{"compound": "MnPt4Cu3", "space_group": "I4/mmm", "method": "r²SCAN", "Mn-site Vzz [×10²¹ V/m²]": -1.51, "asymmetry parameter of the electric field gradient at Mn": 0.06, "unsigned quadrupole coupling constant (QCC) of Mn [MHz]": 12.1, "highest zero-field quadrupole resonance frequency of the Mn nuclei [MHz]": 3.62}
{"compound": "AgCuHgSiS4", "space_group": "I-4", "method": "r2SCAN+rVV10", "total magnetic moment per atom [Bohr magnetons per atom]": 0.0}
{"compound": "layered perovskite Sr2MoO4", "method": "SCAN", "near-Fermi-level density of states (DOS, window half-width ≈ 0.2 eV) [states/eV per atom]": 0.334}
{"compound": "Y2TeSe2", "space_group": "Immm", "system": "native Y interstitial", "method": "r2SCAN+rVV10 with HSE06 band edges", "remark": "further charges may be stable", "N_unpaired (q = +3)": 0.00, "N_unpaired (q = +2)": 1, "N_unpaired (q = +1)": 2}
{"compound": "Mg3Nb6O11", "space_group": "P-3m1", "system": "holes in the valence band", "method": "r2SCAN with spin–orbit coupling", "remark": "The undoped crystal's own electrons and holes change the coefficient by 10 μV/K or more up to 10¹⁹ per cm³ at 600 K and up to 10²⁰ at 900 K, and the second set's often at heavier doping and lower temperature too. Those values, of which some even have their sign reversed, hang on the gap, and on giving electrons and holes the same relaxation time. r2SCAN usually makes a gap too narrow. HSE06 gives these bands a gap of 1.20 eV", "Seebeck coefficient at 900 K and a carrier concentration of 1e+18 cm⁻³ [μV/K]": -43, "Seebeck coefficient at 900 K and a carrier concentration of 1e+19 cm⁻³ [μV/K]": 6, "Seebeck coefficient at 900 K and a carrier concentration of 1e+20 cm⁻³ [μV/K]": 280, "Seebeck coefficient at 900 K and a carrier concentration of 1e+21 cm⁻³ [μV/K]": 204}
{"compound": "SnGe4Te5", "space_group": "Cm", "system": "-1% [100] uniaxial strain", "method": "CHGNet 0.3.0 (machine-learned potential)", "remark": "doubtful", "E_strained − E_unstrained [meV per atom]": 0.084, "uniaxial tensile stress (negative in compression) [GPa]": -0.101}
{"compound": "Pt4AsTe2", "space_group": "R3m", "system": "spin-orbit: if heavy", "method": "the Boltzmann equation for a metal (on r2SCAN's electron-phonon coupling, with PBEsol's spin-orbit correction)", "r2SCAN electron-phonon resistivity at 300 K, SOC-corrected where applicable [μΩ-cm]": 28.32, "ρph(300 K) along the most conductive axis [μΩ-cm]": 19.48, "resistivity anisotropy ρ_max/ρ_min": 15.74, "electronic mean free path ℓ at T = 300 K from r²SCAN, with any spin–orbit coupling correction included [nm]": 6.2, "τ_Drude (300 K, r2SCAN, SOC-corrected where applicable) [fs]": 10.2, "ρ(300 K) for 8 nm × 8 nm wire (r2SCAN, SOC-corrected where applicable) [μΩ-cm]": 29.8}
{"compound": "Ba2FePbO6", "space_group": "Fm-3m", "method": "vdW-DF-cx", "remark": "not the ground state", "near-Fermi-level density of states (DOS, window half-width ≈ 0.2 eV) [states/eV per atom]": 0.118, "DOS spin polarization near EF [%]": -27.41, "maximum local spin moment [Bohr magnetons]": 2.636}
{"compound": "PbSe2", "space_group": "Pa-3", "method": "r²SCAN", "wavenumber of the lowest-lying optical phonon at the Brillouin zone centre (negative if imaginary) [cm⁻¹]": 17.51, "isotropic average of the lattice thermal conductivity tensor at 300 K [W/m·K]": 0.572, "average lattice thermal conductivity of the isotopically pure crystal at 300 K [W/m·K]": 0.572}
{"compound": "C2H9MnNO7P2", "space_group": "Cc", "method": "r2SCAN+U+rVV10", "average volume per atom [Å³/atom]": 9, "experiment": "volume = 8.79 Å³/atom (diffraction)"}
{"compound": "TeO3", "space_group": "R-3c", "method": "TM", "calculated minimum direct energy gap [eV]": 1.634}
{"compound": "ZnGa2TeSe3", "space_group": "P1", "method": "r2SCAN+rVV10", "average phonon frequency of the Zn atoms [cm⁻¹]": 143, "average phonon frequency of the Ga atoms [cm⁻¹]": 174, "average phonon frequency of the Te atoms [cm⁻¹]": 117, "average phonon frequency of the Se atoms [cm⁻¹]": 152}
{"compound": "Hg4ZnSe2Te3", "space_group": "Imm2", "method": "PET-OMAD-S (machine-learned potential)", "G_VRH [GPa]": 14.42, "Young's modulus (Voigt–Reuss–Hill average) [GPa]": 39.16, "VRH Poisson's ratio": 0.358, "longitudinal wave speed cL in a polycrystal [km s⁻¹]": 2.929, "polycrystalline shear wave velocity [km s⁻¹]": 1.378, "Debye temperature derived from elastic moduli [K]": 147.3}
{"compound": "Er3Si5 contact to Si(100), with interfacial Zr", "method": "r2SCAN with HSE06 band edges", "remark": "this method failed its lab check; 4f levels left out", "n-type SBH [eV]": 0.17, "p-type SBH [eV]": 0.95}
{"compound": "B2AsSb", "space_group": "R3m", "system": "(0001) biaxial strain, ε = +2.4%", "method": "TM", "average volume per atom [Å³/atom]": 16}
{"compound": "C16H14N4O2", "space_group": "P-1", "method": "r2SCAN+rVV10 shifted to the HSE06 gap", "calculated absorption threshold measured from the band-gap energy [eV]": 0.02, "E_onset (direct absorption, α = 10/μm) [eV]": 2.21, "direct contribution to the absorption coefficient at 589 nm [per μm]": 0.00, "theoretical maximum power conversion efficiency of a 0.5 μm thick solar cell from direct absorption [%]": 11.4}